DFT results

Au1 Sn1 Te3 Y1 (Pnma, No. 62) / r²SCAN+rVV10 / energy above hull: 61 meV/atom / cohesive energy: 3.94 eV/atom / density: 7.39 g/cm³ / formation energy with spin-orbit coupling: -0.738 eV/atom
Sn1 Ti12 Zn3 (Pmmm, No. 47) / r2SCAN / nearest neighbours (Ti–Ti): 2.47 Å / nearest neighbours (Ti–Zn): 2.80 Å / nearest neighbours (Ti–Sn): 2.87 Å
half-Heusler TaFeSb (F-43m) / r²SCAN+rVV10 / shear modulus: 101 GPa / Young's modulus: 259 GPa
Nb2VFe3 (R-3m) / r2SCAN / electrons per atom (filled shells, Nb 4d): 4.4 / band centre from the Fermi level (filled shells, Nb 4d): -2.14 eV / electrons per atom (filled shells, V 3d): 4.0 / band centre from the Fermi level (filled shells, V 3d): -1.89 eV / electrons per atom (filled shells, Fe 3d): 6.7 / band centre from the Fermi level (filled shells, Fe 3d): -2.67 eV
Li1 Pb1 Rh1 Zr1 (F-43m, No. 216) / HSE06 / calculated band gap: 1.62 eV
Ag2 Pt3 (P-3m1, No. 164) / r²SCAN+SOC / density of states within about 0.2 eV of the Fermi level: 0.720 states/eV per atom
Ag2 La2 O2 Se1 Te1 (P4mm, No. 99), at 300 K / r2SCAN / median speed (heat carriers along the best direction): 1.7 km/s / median lifetime (heat carriers along the best direction): 1.1 ps
Ag1 P1 S3 (C2/m, No. 12), conduction electrons / HSE06+SOC / highest power factor over relaxation time (300 K): 5.8 ×10¹⁰ W/(m K² s) / highest power factor over relaxation time (600 K): 16 ×10¹⁰ W/(m K² s) / highest power factor over relaxation time (900 K): 26 ×10¹⁰ W/(m K² s)
cesium manganese bromide (P6$_{3}$/mmc, No. 194) / PBEsol (remark: in its own antiferromagnetic order) / net magnetic moment: 0.00 μB/atom
Co6 Ir1 Ni5 (Cmmm, No. 65), +3% uniaxial strain along [001] / r2SCAN / longest distance from Ir to its first shell of neighbours: 2.610 Å / mean transverse strain: -0.917 %
Ba2Ta15O32 (R-3), at 300 K / r2SCAN (remark: metallic, and in good metals electrons carry most of the heat; the lattice part leaves out scattering by electrons, so may be too high) / lattice thermal conductivity: 2.3 W/(m K) / isotopically pure lattice thermal conductivity: 2.3 W/(m K) / lattice thermal conductivity in 100 nm grains: 1.7 W/(m K) / lattice thermal diffusivity: 0.91 mm²/s / isochoric heat capacity: 2.51 MJ/(m³ K) / heat capacity weighted anharmonic linewidth percent of frequency: 1.8
wurtz-kesterite Ag$_{2}$CdSnS$_{4}$, hole carriers / HSE06+SOC / Seebeck coefficient at 600 K (doping 1e+18 per cm³): 681 μV/K / Seebeck coefficient at 600 K (doping 1e+19 per cm³): 483 μV/K / Seebeck coefficient at 600 K (doping 1e+20 per cm³): 289 μV/K / Seebeck coefficient at 600 K (doping 1e+21 per cm³): 119 μV/K
Al1 Ba1 Pd2 (Pmmn, No. 59) / r2SCAN / width of hyperbolic range: 0.00 eV / mean interband ε2 from 800 to 2500 nm: 26
Ga2 In1 Sb3 (Imm2, No. 44) / PET-OMAD-S (machine-learned potential) / shear modulus (Hill average): 22.60 GPa / Young's modulus (Hill average): 58.14 GPa / Poisson's ratio (Hill average): 0.286 / Vickers hardness (empirical estimate): 3.412 GPa / longitudinal speed of sound in a polycrystal: 3.661 km/s / transverse speed of sound in a polycrystal: 2.003 km/s
Cl6 Cs1 Ni1 Sb1 (P312, No. 149) / r²SCAN+U+rVV10 / energy above hull: 77 meV/atom / density: 3.01 g/cm³ / formation energy with spin-orbit coupling: -1.268 eV/atom
Ga5 Ni3 Sc2 (Cmc2$_{1}$, No. 36) / r2SCAN / bulk modulus: 121 GPa
Fe1 Ni3 Pd4 (C2/m, No. 12) / r2SCAN / net magnetic moment: 0.89 μB/atom
zinc-blende GeSi / Boltzmann equation in r²SCAN+rVV10 / share of the lattice thermal conductivity that is tunnelling between modes at 300 K by the Boltzmann equation in r2SCAN: 0.24 % / ratio of the best direction's lattice thermal conductivity to the worst's at 300 K by the Boltzmann equation in r2SCAN: 1.00 / lattice thermal conductivity in its worst direction at 300 K by the Boltzmann equation in r2SCAN: 135.95 W/(m K) / mean width of the phonons, as a share of their frequency, at 300 K by the Boltzmann equation in r2SCAN: 0.16 % / mean lattice thermal conductivity in r2SCAN with dispersion forces at 300 K: 135.9 W/(m K)
Ba1 Mn1 Se3 Sr1 (Pnma, No. 62) / r²SCAN+rVV10 shifted to the HSE06 gap / refractive index at long wavelengths: 2.34 / electronic permittivity: 5.48 / refractive index at 589 nm: 2.49 / birefringence at long wavelengths: 0.040 / birefringence at 589 nm: 0.054 / onset of direct absorption at 1 per μm: 3.04 eV
GaP(111)B on a RaF$_{2}$(111) substrate / r²SCAN+rVV10 / work of separation: 0.359 J/m² / shortest distance across: 1.93 Å / interface dipole: -0.424 eV
spinel cadmium chromium selenide (Fd-3m, No. 227) / PBE0 / electronic permittivity: 8.53; vs experiment: electronic permittivity 11 (spinel, 295 K)
MgZr2Ga2 (P4/mbm) / r2SCAN / reflectance (450 nm): 48 % / reflectance (550 nm): 53 % / reflectance (633 nm): 58 % / reflectance (650 nm): 58 %
O24 P6 S1 Sr10 (P-3, No. 147) / r2SCAN (remark: without LO-TO splitting) / highest zone-center phonon frequency: 1106 cm-1
alpha-MoO3 (Pnma) / r²SCAN+D4 (remark: without LO-TO splitting) / highest zone-center phonon frequency: 1061 cm-1; vs experiment: highest zone-centre phonon 992 cm⁻¹ (alpha, orthorhombic layered, 300 K, micro-Raman)